According to r2SCAN meta-GGA, ScNi3P2 (C2/m) has a volume of 12.5 Å³ per atom.

At the DFT (PBEsol) level, cubic Zn3HgS4 (#215) shows a volume of 20.6 Å³ per atom.

According to r2SCAN meta-GGA, monoclinic ZnZr4Sc (#15) has a volume of 21.7 Å³ per atom.

In the lab, AgInTe2 (I-42d) shows a volume of 33.02 Å³/atom (diffraction). At the revTPSS level, AgInTe2 (P-4m2) shows a volume of 33.8 Å³ per atom.

At the r²SCAN+rVV10 level, KAg2HfCl8 (P-1) shows a volume of 25.6 Å³ per atom.

According to HSE06 hybrid DFT, orthorhombic Li2KP (#59) has a volume of 21.6 Å³ per atom.

According to MS1, MgLa2GeO6 (C2/m) has a volume of 11.8 Å³ per atom.

At the r2SCAN meta-GGA level, BaSrCa2Sb2O (Imm2) shows a volume of 30.0 Å³ per atom.